[DFT-PBEsol] iodargyrite (AgI), under 2 GPa: atomic volume = 31.8 Å3/atom [experiment: AgI (P63mc) at ambient pressure: volume 34.03 Å³/atom (diffraction)]
[DFT (r2SCAN)] SrCa₂Pt in #63: atomic volume = 33.0 Å3/atom
[DFT (r2SCAN)] NaBSe₂ in #12: atomic volume = 26.6 Å3/atom
[DFT (LDA)] SnZrSe₄ in #82: atomic volume = 28.3 Å3/atom
[r2SCAN+D3] (C₃H₄N₂)(C₂N₂S₄) in #1: atomic volume = 15.2 Å3/atom
[DFT (r2SCAN)] RbMoF4 in Cmc21: atomic volume = 17.6 Å3/atom
[DFT (r2SCAN)] CuBe₃ in #223: atomic volume = 8.9 Å3/atom
[DFT-PBEsol] NaYS₂ in #166, under 1 GPa: atomic volume = 21.6 Å3/atom [experiment: NaYS2 (R-3m) at ambient pressure: volume 22.49 Å³/atom (302 K, diffraction)]
[DFT (r2SCAN)] MgZnHf₂O₆ in #146: atomic volume = 11.4 Å3/atom
[MACE-MPA-0 (machine-learned potential)] fluorite-type LuH₂ in #225: atomic volume = 10.5 Å3/atom [experiment: volume 10.62 Å³/atom (diffraction)]
[DFT-PBE] Ca3NGe in Pm-3m: atomic volume = 22.4 Å3/atom [experiment: volume 21.53 Å³/atom (diffraction)]
[DFT (r2SCAN)] zeta-Nb₄C₃: atomic volume = 12.5 Å3/atom
[DFT (r2SCAN)] SrGeN₂ in #64: atomic volume = 15.1 Å3/atom
[DFT (r2SCAN)] Cs₂CaHfO₄ in #82: atomic volume = 22.5 Å3/atom
[rev-vdW-DF2] CuAu-ordered InGaP₂, +1.5% (001) biaxial strain: atomic volume = 23.5 Å3/atom
[r2SCAN+rVV10] Nb₃Rh₂Bi₂ in #139: atomic volume = 20.6 Å3/atom